DFT results

[r2SCAN+rVV10] HgMg₂S₄Zn [I-42m, #121]: κ_ph,a (300 K, r2SCAN BTE) = 4.06 W m-1 K-1, κ_ph(300 K) parallel to b from the Peierls–Boltzmann equation at the r²SCAN level = 4.06 W m-1 K-1, c-axis phonon thermal conductivity κ_ph at T = 300 K (Boltzmann transport equation, r²SCAN meta-GGA) = 2.73 W m-1 K-1, phonon mean-free-path at a normalised accumulated thermal conductivity of 0.5 at 300 K (Peierls–Boltzmann equation, r²SCAN) = 18.0 nm, direction-averaged phonon thermal conductivity of the isotopically pure crystal at 300 K from the Boltzmann transport equation with r2SCAN = 3.69 W m-1 K-1, four-phonon contribution to the total scattering rate of heat-carrying phonons at 300 K (BTE, r2SCAN) = 26.8 %
[r2SCAN] InSb₂Ti₈ [C2/m, #12]: elastic stiffness C44 = 84.8 GPa, elastic stiffness C55 = 39.2 GPa, elastic stiffness C66 = 84.7 GPa, elastic stiffness C15 = -2.9 GPa, elastic stiffness C25 = 13.0 GPa, elastic stiffness C35 = 4.6 GPa
[r2SCAN+U] CoMg₂O₆W [P2₁/c, #14]: magnetic moment = 0.00 μB per atom
[r2SCAN+U+rVV10] Ba₂Br₆Mn [P2₁/c, #14]: antiferromagnetic ordering temperature = 2.3 K, mean-field ordering temperature = 3.1 K, T_CW = -3.8 K, total magnon bandwidth W_mag = 0.37 meV, maximum magnon propagation speed = 0.27 km s⁻¹, velocity of the slowest spin waves = 0.16 km s⁻¹
[r2SCAN+U+rVV10] Br₅Cs₂Ni [I4mm, #107]: volume magnetization μ_0M = 0.041 T
[r2SCAN+rVV10] ZrS3 [P21/m], neutral Zr vacancy, Zr-rich: total magnetic moment change ΔM = 0.0 μ_B
[r2SCAN+rVV10] ClO₆Sb₃Te [Cm, #8]: in-plane m_e* = 0.78 m0, electron density-of-states effective mass = 3.1 m0, conduction-band effective DOS at 300 K = 1.4e+20 cm^-3, gap to the next-higher conduction band = 0.46 eV, effective mass of a hole (m*_h) = 1.3 m0, in-plane hole effective mass m*_h,∥ = 1.4 m0
[r2SCAN] InSe₂Ti [R-3m, #166]: R at λ = 450 nm = 29 %, R at λ = 550 nm = 51 %, R at λ = 633 nm = 55 %, R at λ = 650 nm = 55 %
[r2SCAN] In₄Mg₃Sr₂ [Cmce, #64]: zz component of the Sr electric-field-gradient tensor in its principal axis system = 2.22 ×10²¹ V/m², Sr-site field-gradient asymmetry parameter = 0.38, modulus of the strontium nuclear quadrupole coupling e²Qq/h = 16.4 MHz, highest-frequency Sr NQR line = 2.69 MHz
[r2SCAN + SOC] YAl3C3 [P63/mmc], holes (remark: The undoped crystal's own electrons and holes change the coefficient by 10 μV/K or more up to 10¹⁸ per cm³ at 300 K, up to 10¹⁹ at 600 K and up to 10²⁰ at 900 K, and the second set's often at heavier doping and lower temperature too. Those values, of which some even have their sign reversed, hang on the gap, and on giving electrons and holes the same relaxation time. r2SCAN usually makes a gap too narrow. HSE06 gives these bands a gap of 0.60 eV): Seebeck coefficient α for a doping density of 1e+18/cm³ at 300 K = 359 uV/K, Seebeck coefficient α for a doping density of 1e+19/cm³ at 300 K = 217 uV/K, Seebeck coefficient α for a doping density of 1e+20/cm³ at 300 K = 72 uV/K
[PBEsol] gamma-TeO2 [P212121], +3% shear strain between [010] and [001]: wavenumber of the lowest-lying optical phonon at the Brillouin zone centre (negative if imaginary) = 56.30 1/cm, average high-frequency dielectric constant = 5.440, n_∞ (orientational average) = 2.332; vs lab value: unstrained TeO2 (P41212): refractive index 2.27 (at 633 nm); unstrained TeO2 (alpha, tetragonal paratellurite, P41212): electronic permittivity 5.38 (single crystal, along c, 300 K, FT-IR reflectance)
[r2SCAN+U] CrNbO₄ [Pbcn, #60]: shortest Nb–O bond length = 1.88 Å, shortest Cr–O bond length = 1.97 Å
[r2SCAN+rVV10 shifted to the HSE06 gap] Na₂RaS₄Sn [I-42m, #121]: refractive index extrapolated to infinite wavelength = 2.09, high-frequency dielectric constant = 4.39, n(589 nm) = 2.18, birefringence in the long-wavelength limit = 0.004, refractive-index anisotropy at 589 nm = 0.005, Abbe's number = 17
[r2SCAN+rVV10 with HSE06 band edges] KCl (100) on top of ZnTe (110), fit 2: barrier height for holes going from the film to the substrate = -2.94 eV, barrier height for electrons going from the substrate to the film = 1.62 eV
[r2SCAN] O₃Rb₂Ti [Cmce, #64]: highest polar LO phonon frequency = 860 1/cm
[r2SCAN+rVV10] BP (110) covered by Tc (10-10): shortest distance across the interface = 2.31 Å, interface dipole potential = -0.85 eV
[r2SCAN] LaCrO4(OH) [P21/c]: electron Fröhlich parameter α_e = 5.46, stabilisation energy of the electron polaron = 281 meV, Fröhlich coupling constant α for holes = 6.99, average ħω_LO = 48 meV
[BEEF-vdW, with its ensemble's spread] AgHf [P4/nmm, #129]: E_form = -0.08 eV/atom
[r2SCAN+U] K₃O₉U₂Zr [P3m1, #156]: average QTAIM atomic volume of K = 17.7 Å^3, average QTAIM atomic volume of U = 14.6 Å^3, average QTAIM atomic volume of Zr = 10.2 Å^3, average QTAIM atomic volume of O = 15.0 Å^3
[HSE06] PtZn₃ [P6₃/mmc, #194]: wavenumber of the lowest-lying optical phonon at the Brillouin zone centre (negative if imaginary) = 69.39 1/cm
[vdW-DF-cx] NiPt₂Sc [Cmmm, #65]: DOS within ~0.4 eV of E_F = 0.762 states/eV per atom, electron spin polarization in an energy window around E_F = -21.34 %, highest spin magnetic moment among all atomic sites = 0.382 μ_B
[r2SCAN] As₃Cu₂PSi₂ [Pmn2₁, #31]: bulk modulus B_0 = 87 GPa
[HSE06] O₆PdRaTe [P312, #149]: computed bandgap = 3.28 eV
[r2SCAN] Ag₄LaPd [F-43m, #216]: Ag 4d PDOS per atom integrated over occupied states = 9.8, occupied Ag 4d band center relative to the Fermi level = -5.14 eV